Formula; Space group; Case; lab value; Method; Remark; Result
C12H19NO6; P2_1; -; -; r2SCAN+rVV10; -; "distance to the convex hull 230 meV atom⁻¹; atomisation energy per atom 4.53 eV per atom; ρ 1.46 g cm⁻³"
YCrBr6 (yttrium chromium bromide); C2; -; -; r2SCAN+U+rVV10; -; volume magnetization μ_0M 0.14 T
Ba16CrV7F48; P-1; -; -; r2SCAN+U; -; "G-modulus 18 GPa; modulus of elasticity 46 GPa"
NaBiWO4(SeO4); I-4; -; -; r2SCAN shifted to the HSE06 gap with spin–orbit coupling; -; "n_∞ 2.07; electronic part of the relative permittivity (ε_el) 4.29; n(589 nm) 2.13; long-wavelength refractive-index anisotropy 0.008; birefringence at 589 nm 0.010; Abbe value 25"
NaSbO3–BiGaO3 heterointerface, strained to LaAl0.5Ga0.5O3 (001); -; -; -; a dielectric-dependent hybrid with spin–orbit coupling; -; "band offset VBM(first layer) − VBM(second layer) -1.86 eV; calculated energy gap of the first layer 3.76 eV; calculated energy gap of the second layer 3.42 eV"
BaPbCu2F8 (barium lead copper fluoride); I422; -; -; r2SCAN meta-GGA; -; calculated band gap E_g 2.3 eV
T2-phase Ta5GeB2; -; -; Debye temperature = 348 K (calorimetric, low-temperature heat capacity); r2SCAN meta-GGA; -; "maximum phonon wavenumber 595 cm-1; arithmetic mean of the phonon frequencies 258 cm-1; equivalent Debye temperature for the first phonon frequency moment 495 K; max. phononic bandgap width 148 cm-1; ZPVE 48.0 meV atom⁻¹; heat capacity per unit mass at constant volume and 298 K 0.171 J/(g K)"
zirconia; P4_2/nmc; interstitial Co (Co_i), at the defect's most favorable μ limit; -; r2SCAN with HSE06 band edges; further charges may be stable; defect formation energy with E_F halfway between the VBM and CBM 2.14 eV
intermetallic Y2Pd4Ga3; Cmce; -; -; r2SCAN meta-GGA; -; atomic volume 18 Å³/atom
lutetium titanate; C2/m; hole carriers; -; r2SCAN with spin–orbit coupling; -; "absolute Seebeck coefficient S(T = 600 K) at doping level N = 1e+18 cm⁻³ 759 μV K⁻¹; absolute Seebeck coefficient S(T = 600 K) at doping level N = 1e+19 cm⁻³ 560 μV K⁻¹; absolute Seebeck coefficient S(T = 600 K) at doping level N = 1e+20 cm⁻³ 364 μV K⁻¹; absolute Seebeck coefficient S(T = 600 K) at doping level N = 1e+21 cm⁻³ 182 μV K⁻¹"
wurtzite zinc oxide; P6_3mc; Zn–N complex (Zn_i–N_O); -; HSE06 hybrid DFT; -; "total magnetic moment in charge state +2 1 μ_B; total magnetic moment in charge state +1 0 μ_B"
intermetallic NbMoFe4; F-43m; -; -; r2SCAN meta-GGA; -; magnetic moment 1.6 μ_B/atom
Ca3LaTi4O12; Pm; -; -; r2SCAN+U; -; "G-modulus 97.1 GPa; modulus of elasticity 248 GPa; Poisson ratio 0.28; ρ 4.64 g cm⁻³; hydrostatic bulk modulus 188 GPa; universal elastic anisotropy index 0.01"
C15H16N2O3; P-1; -; -; r2SCAN+rVV10; -; calculated minimum direct band gap 3.39 eV
Ti4TaV3Mn2; Amm2; +3% uniaxial strain along [100]; -; r2SCAN meta-GGA; -; lowest optical-branch frequency at the BZ center (negative for an imaginary mode) 78.39 cm-1
wurtzite gallium nitride; P6_3mc; -1% biaxial strain parallel to (10-10); unstrained GaN (P63mc): electronic permittivity = 5.35, refractive index = 2.29 (300 K, infrared); DFT (PBEsol); -; "lowest optical-branch frequency at the BZ center (negative for an imaginary mode) 134.6 cm-1; one-third of the trace of the high-frequency dielectric tensor 5.782; n_∞ (orientational average) 2.405"
CoCrN2; P63mc; on the lattice of CoMoN2; -; PBEsol+SOC; -; magnetic moment 0.6 μ_B/atom
YbCuW2O8 (ytterbium copper tungsten oxide); P2/c; -; -; r2SCAN+U; the magnetic order is undecided; "maximum magnetic moment on an individual atom 0.73 μ_B; volume magnetization μ_0M 0.08 T; magnitude of the spin polarisation P at the Fermi energy 100 %; energy change from FM to the most stable non-FM ordering -3 meV per magnetic atom"
B2NP; Pmc21; -; -; DFT (PBEsol); -; atomic volume 9 Å³/atom
C26H42Si2; P-1; -; -; HSE06 hybrid DFT; -; "calculated minimum direct band gap 3.30 eV; calculated E_g (with SOC) 3.30 eV"
CsYbS2 (cesium ytterbium sulfide); P6_3/mmc; calculated at 300 K; -; r2SCAN+rVV10; -; "lattice contribution to the thermal conductivity parallel to a 6.5 W m-1 K-1; κ_L along b 6.5 W m-1 K-1; c-axis phonon thermal conductivity k_ph 3.0 W m-1 K-1"
VCaAsO6; P-31c; -; -; r2SCAN meta-GGA; -; electron eff. mass (ab plane) 0.95 mₑ
Sr2Bi2Te5; P-3m1; -; -; r2SCAN meta-GGA; -; r2SCAN band gap without spin-orbit coupling 0.89 eV
MgZn2Te3 (magnesium zinc telluride); Cc; Li-for-Mg substitution (Li_Mg), at the defect's most favorable μ limit; -; r2SCAN+rVV10 with HSE06 band edges; -; defect formation energy with E_F halfway between the VBM and CBM -0.11 eV
amorphous Si-Zr-O-N (cation ratio Si:Zr = 76:24, N/(N+O) = 0.25); -; -; -; r2SCAN+rVV10; a learned potential made the glass; "ion-clamped dielectric constant 3.14; static dielectric constant κ 7.64"
tetragonal germanium dioxide; -; H–Ga complex (H_i–Ga_Ge); -; HSE06 hybrid DFT; -; total magnetic moment in charge state 0 0 μ_B
gadolinium indate; P-3m1; superlattice with 2/2 periodicity; -; HSE06 hybrid DFT; -; calculated band gap E_g 2.8 eV
BiRhO3 (bismuth rhodium oxide); Cmcm; -; -; r2SCAN meta-GGA; -; "mean Bi Bader volume 16.0 Å3; mean Rh Bader volume 12.1 Å3; mean O Bader volume 10.9 Å3"
Mg2Cs2Si2O7; P-31m; -; -; DFT (PBEsol); -; formation enthalpy -2.5 eV per atom
intermetallic Nb8Mo; -; (110)-cut slab, ca. 14 Å thick, outermost niobium exchanged for tantalum; -; HSE06 hybrid DFT; -; calculated band gap E_g 0.0 eV
Pd2Ge(10-11) [P-62m] grown on V3Si(100) [Pm-3n]; -; -; -; r2SCAN+rVV10; -; "W_sep 3.67 J/m^2; smallest cross-interface atomic separation 2.39 angstrom; contact potential difference 0.82 eV"
intermetallic Sc3RuPt2Ga3; P-62m; -; -; r2SCAN meta-GGA; -; "λ 0.49; percentage of the electron-phonon coupling constant λ from the three lowest branches 24 %; superconducting T_c 0.94 K; anisotropic T_c 1.2 K; superconducting transition temperature from the McMillan formula 1.1 K; Allen–Dynes T_c 1.1 K"